Simulation summary

Q: What does GGA-PBEsol give for VGe [#198]?
A: The compression modulus is 172 GPa.

Q: What does r²SCAN give for Re7B3 [#186]?
A: The imaginary dielectric function ε_2 (interband only) at 3 eV is 22 and the imaginary dielectric function ε_2 (interband only) at 5 eV is 15.

Q: What does r²SCAN give for Mg2Cu [Fddd]?
A: The unscreened Drude plasma energy is 5.77 eV, the lowest unscreened intraband plasma energy over electric-field directions is 5.22 eV, the position of the lowest plasmon resonance is 11.33 eV, the localized surface plasmon resonance quality factor −ε_1/ε_2 at 633 nm is 2.3, the solar absorptance of an opaque sample is 16 % and the visible transmittance T_vis at a film thickness of 10 nm is 26 %.

Q: What does r²SCAN+rVV10 give for I41/amd Sn(101) on P63/mmc Hf2S(10-10), fit 2?
A: The interfacial work of separation is 1.81 J/m², the shortest film–substrate distance is 2.83 Å and the contact potential V_c is -0.182 eV.

Q: What does r²SCAN+rVV10 give for HfP2Se6 [#146]?
A: The vibrational Helmholtz free energy at 50 K is 34 meV atom⁻¹, the vibrational Helmholtz free energy at 100 K is 29 meV atom⁻¹, the vibrational Helmholtz free energy at 200 K is 8 meV atom⁻¹, the vibrational Helmholtz free energy at 298 K is -24 meV atom⁻¹, the vibrational Helmholtz free energy at 600 K is -162 meV atom⁻¹ and the vibrational Helmholtz free energy at 1000 K is -404 meV atom⁻¹.

Q: What does GGA-PBEsol give for antiperovskite Ba3SnO?
A: The cell volume per atom is 31.8 Å3/atom.
In experiments on Ba3SnO (Pm-3m), the volume is 32.34 Å³/atom (diffraction).

Q: What does r²SCAN+rVV10 give for Ge3F8 [#14]?
A: The modulus of rigidity (G) is 18.6 GPa, the tensile modulus is 46.5 GPa, the Poisson ratio is 0.25, the theoretical density is 4.29 g/cm3, the bulk modulus is 30.0 GPa and the universal anisotropy index (5G_V/G_R + K_V/K_R − 6) is 0.72.

Q: What does GLLB-SC give for Li4NCl [#166] (ε_biax = +1% in the (0001) plane)?
A: The computed bandgap energy is 4.22 eV.